Simulation summary

G₀W₀@PBE predicts that carlinite (dithallium sulfide) (geometry from r2SCAN plus rVV10 nonlocal correlation) has a calculated band gap of 1.42 eV. Experiment gives Tl2S (R3) a band gap of 1.12 eV (anti-CdI2-type superstructure, optical absorption).

r2SCAN predicts that Zr2TaFe [P4mm] has a shear elastic modulus of 48.2 GPa, an elastic modulus of 127 GPa, a lateral contraction ratio ν of 0.32, a crystallographic density Dx of 9.35 g/cc, a B of 111 GPa and a universal elastic anisotropy index of 0.68.

r2SCAN gives Si_Ga⁰ (4-fold site) in tetragonal Ga₃La₂Pt₄Si [P4̄m2] (supercell of 30 atoms) a density of states N(E) averaged over approximately EF ± 0.4 eV of 0.507 states/eV per atom.

r2SCAN predicts that trigonal Au₂GeSiY₂ [P3m1] has a density of states at the Fermi level with spin-orbit coupling of 0.26 per eV per atom.

r²SCAN+rVV10 gives orthorhombic Au₃Bi₂Sb [Cmcm] a CIE L* of 82, a redness (a*) of 3, a CIELAB yellow-blue coordinate b* of 5 and a CIELAB chroma of 6.

r2SCAN predicts that tetragonal BCHfNi [P4/nmm] has a reflectivity at 450 nm of 45 %, a reflectivity at 550 nm of 47 %, a reflectivity at 633 nm of 53 % and a reflectivity at 650 nm of 54 %.

r2SCAN predicts that PbCuF6 [P-1] has a bulk modulus K of 25 GPa.

LDA predicts that rhombohedral Al₃As₃B₄Sb₄ [R3m] (remark: doubtful: it includes the strain energy of another functional's geometry) has an E_form of 0.18 eV/atom.

optB86b-vdW predicts that orthorhombic AsSbSr [Cmcm] (same cell size and shape as SrBiAs) (remark: doubtful) has a density of states N(E) averaged over approximately EF ± 0.2 eV of 0.329 states/eV per atom.

HSEsol gives orthorhombic AsBaSb [Amm2] a bulk modulus K of 40 GPa.

r2SCAN predicts that a random mixed crystal of InScO₃ [Ia3̄] has an E_form of -2.83 eV/atom.

PET-OMAD-S (machine-learned potential) predicts that VHfNbC3 [P-3m1] has a bulk modulus K of 266 GPa.

r2SCAN gives monoclinic AuPd₈Se₂ [Cm] a single-crystal elastic constant C46 of 8.4 GPa.

r²SCAN+rVV10 gives a film of Pd(001) on La₂SiO₅(1̄01) (remark: this method failed a lab check: a work of adhesion's change between two substrates) a work of interfacial separation per unit area of 1.18 J/m², a metal–substrate work of adhesion Wa (not exceeding 2σ_metal) of 1.18 J/m² and a contact angle (CA) of 116 deg.

r2SCAN gives hexagonal AgCd₃F₂₀Zr₃ [P6₃/m] a mean Bader charge on silver atoms of 1.33 e, a mean Bader charge on cadmium atoms of 1.57 e, a mean Bader charge on zirconium atoms of 2.91 e and a mean Bader charge on fluorine atoms of -0.74 e.

r²SCAN+rVV10 gives AgAuGa2Te4 [I-4] (at 300 K) a phonon thermal conductivity (κph) of 0.56 W/m-K, a lattice contribution to thermal conductivity in the isotopically pure limit of 0.56 W/m-K, a phonon thermal conductivity for a grain size of 100 nm of 0.46 W/m-K, a lattice heat diffusivity of 0.41 mm²/s, a ρc_v of 1.34 MJ/(m³ K) and a heat-capacity-weighted phonon–phonon linewidth in per cent of frequency of 6.5.

r²SCAN+rVV10 with HSE06 band edges gives Cmcm YSi(001) on I-43d Sc4C3(110) (remark: this method failed a lab check: a barrier's change between two metals on one substrate) a Schottky barrier height for electrons of 0.91 eV and a Schottky barrier height for holes of 0.06 eV.

r²SCAN with HSE06's shift predicts that amorphous Zr₀.₆₅Hf₀.₁₄Mg₀.₁₃Ta₀.₀₈O₁.₉₁ (remark: a learned potential made the glass) has a calculated optical band gap (Tauc) of 5.150 eV and a refractive index at 633 nm of 2.124.

r2SCAN gives tetragonal AsCaGeRu₂ [I4mm] an As 4s PDOS per atom integrated over occupied states of 1.6, a centroid of the occupied As 4s PDOS (EF = 0) of -12.09 eV, an As 4p PDOS per atom integrated over occupied states of 3.6 and a centroid of the occupied As 4p PDOS (EF = 0) of -4.42 eV.

r2SCAN gives La2MgZn4Ge3 [P-4m2] a Ge 4s PDOS per atom integrated over occupied states of 1.6, a centroid of the occupied Ge 4s PDOS (EF = 0) of -9.28 eV, a Ge 4p PDOS per atom integrated over occupied states of 3.6 and a centroid of the occupied Ge 4p PDOS (EF = 0) of -3.39 eV.

r2SCAN predicts that a single gallium impurity atom in cubic Al₁₂Mn [Im3̄] (remark: it replaces Al; with a chemical potential of 0.0 eV for the replaced atom) has an E_sol relative to the pure solute element of 0.07 eV.

r²SCAN with HSE06 band edges predicts that Cu vacancy in CaCuAs [P63/mmc] (in the growth that favours it most) (remark: Its formation energy is below zero at every Fermi level, so either the crystal takes up this defect in bulk, or a competing phase that would limit it isn't listed) has a midgap formation energy of -0.51 eV.

r²SCAN+D3(BJ) predicts that monoclinic Al₅AsGaP₅ [Cm] ((001) biaxial strain, ε = +1%) has a strain energy per atom of 2.443 meV per atom and a mean biaxial stress (tension positive) of 1.878 GPa.

r2SCAN gives Y2ZrCo [Pnma] an Y 4d PDOS per atom integrated over occupied states of 2.1, a centroid of the occupied Y 4d PDOS (EF = 0) of -1.46 eV, a Zr 4d PDOS per atom integrated over occupied states of 3.0, a centroid of the occupied Zr 4d PDOS (EF = 0) of -1.57 eV, a Co 3d PDOS per atom integrated over occupied states of 7.9 and a centroid of the occupied Co 3d PDOS (EF = 0) of -1.79 eV.